Simulation summary

| Compound | Symmetry | System | Theory | Remark | Result | measured |
|---|---|---|---|---|---|---|
| SrMoO4 | P21/c | O vacancy, site 4e at 0.12 0.65 0.61 | r2SCAN with HSE06 band edges | - | no-phonon line energy for hole trapping by the defect in charge state +1 3.95 eV; relaxation energy E_rel (hole capture, initial charge +1) 0.99 eV; mean energy of the phonons coupled to hole capture by a centre of charge +1 71 meV; classical activation energy for non-radiative capture of a hole by the defect with charge +1 2.21 eV; photoluminescence peak energy for radiative recombination of a valence-band hole with the defect in charge state +1 2.96 eV; emission bandwidth at room temperature for hole capture by a center of charge +1 0.67 eV | - |
| EuAu2Si2 | I4/mmm | (001) surface, ending in 2 Au over Si | r²SCAN | - | WF 4.20 eV | - |
| tetragonal Ti₂FeCo | P4/mmm | - | r2SCAN+SOC | - | average DOS within approximately ±0.2 eV of the Fermi level 0.511 states/eV per atom; largest local spin magnetic moment μ_spin 1.187 μ_B; max. abs. orbital moment on a single atom 0.034 μ_B | - |
| HfPdSn(110) (F4̄3m) on RaF₂(110) (Fm3̄m) | - | - | r2SCAN+rVV10 | - | interface separation energy 1.38 J/m²; shortest distance across the interface 2.00 Å; interfacial dipole energy 1.59 eV | - |
| Rh(111)/fluorite-structured CdF₂(110) stack | - | - | r2SCAN+rVV10 | - | interfacial separation 2.26 Å | - |
| rhombohedral MnTi(SO₄)₃ | R3c | - | r2SCAN+U | - | principal component of the electric field gradient at the manganese site -1.04 ×10²¹ V/m²; ηQ(Mn) 0.00; magnitude of e²qQ/h at the Mn site 8.33 MHz; highest ν_NQR(Mn) 2.50 MHz; principal component of the electric field gradient at the titanium site -1.02 ×10²¹ V/m²; ηQ(Ti) 0.00 | - |
| NiCu6Ge | P-6m2 | - | GGA-PBEsol | - | heat of formation -0.01 eV atom⁻¹ | - |
| CdI2-type stannic selenide | - | - | r2SCAN+rVV10 | - | mean atomic volume 26.3 A^3/atom | volume = 25.74 Å³/atom (diffraction) |
| tetragonal ordered Ta₀.₅Nb₀.₅MnNi₂ | P4/nmm | 2 + 2 superlattice | GGA-PBEsol | - | heat of formation -0.20 eV atom⁻¹ | - |
| Ta2NbW5 | P-4m2 | - | r²SCAN | - | average DOS within approximately ±0.2 eV of the Fermi level 0.482 states/eV per atom | - |
| wurtzite ZnO | P63mc | Li on Zn's site next to a vacancy of O | HSE06 | - | metastable (+1/0) thermodynamic transition level above the valence band edge 2.45 eV; metastable (+1/0) thermodynamic transition level below the conduction band edge 0.08 eV; metastable (0/-1) thermodynamic transition level above the valence band edge 1.99 eV; metastable (0/-1) thermodynamic transition level below the conduction band edge 0.54 eV | - |
| tetragonal SrLaAu₂ | P4/mmm | - | r²SCAN | - | principal component of the electric field gradient at the strontium site -1.56 ×10²¹ V/m²; ηQ(Sr) 0.00; magnitude of e²qQ/h at the Sr site 11.5 MHz; highest ν_NQR(Sr) 1.92 MHz; ηQ(La) 0.00 | - |
| BaAu2O4 | I41/a | (101) surface, ending in half a plane of Au over Ba | r²SCAN | - | energy of occupied surface states above the valence band maximum 0.41 eV; average surface stress (fxx + fyy)/2 (positive in tension) 0.8 N/m | - |
| monoclinic Sr₄Ga(CN₂)N₃ | P2₁/c | - | HSE06 | - | calculated direct gap Eg^dir 2.57 eV; calculated band gap with SOC 2.56 eV | - |
| orthorhombic BaSc₂S₄ | Pnma | - | HSE06 | - | calculated direct gap Eg^dir 2.26 eV; calculated band gap with SOC 2.24 eV | - |
| monoclinic FeNb₂S₆ | C2/m | - | r2SCAN+rVV10 | - | E_exf per unit area 21.9 meV/Å²; exfoliation energy per atom 71 meV per atom; Fermi-level DOS of the isolated layer 0.18 per eV per atom; energy overlap between the valence and conduction bands of a single layer 0.61 eV; work function W of the 2D sheet 5.60 eV | - |
| cubic Hf₃GeO₈ | P4̄3m | holes | r2SCAN + spin-orbit coupling | The holes are so heavy that they may hop rather than move in bands, which the calculation assumes | maximum PF/τ at room temperature 37 ×10¹⁰ W/(m K² s); maximum PF/τ at 600 K 47 ×10¹⁰ W/(m K² s); maximum PF/τ at 900 K 50 ×10¹⁰ W/(m K² s) | - |
| Cs9GaO4 | I4/mcm | (110) surface, ending in half a plane of Cs over Cs | r2SCAN+rVV10 | - | WF 1.93 eV | - |
| monoclinic indium orthoniobate | P2/c | - | RPBE | - | B0 149 GPa | bulk modulus = 179 GPa (wolframite) |
| La2Fe2O3S2 | I4/mmm | - | r²SCAN | - | net magnetic moment μ 0.00 μB per atom | - |
| rhombohedral CsLi₆BiO₆ | R3̄m | - | r²SCAN | - | electron effective mass mn* (density of states) 0.50 m_e; effective density of states in the conduction band at room temperature 8.8e+18 cm^-3; E_CB2 − E_CB1 4.70 eV; hole eff. mass 1.8 m_e; hole DOS effective mass 3.4 m_e; effective valence band density of states (300 K) 1.6e+20 cm^-3 | - |
| LaGdO₃ | Ia3̄ | disordered solid solution | r²SCAN | - | mean absolute spin magnetic moment within Gd atomic spheres 6.86 μ_B | - |
| rhombohedral Sc₄PdNi₂Cu | R3̄m | +1.5% shear strain between [0001] and [1-100] | r²SCAN | - | lowest zone-center optical phonon frequency (negative if imaginary) 72.54 cm⁻¹ | - |
| orthorhombic dibarium silicate | Fddd | on the lattice of Sr2SiO4 | HSE06 | - | calculated minimum direct band gap 6.094 eV | - |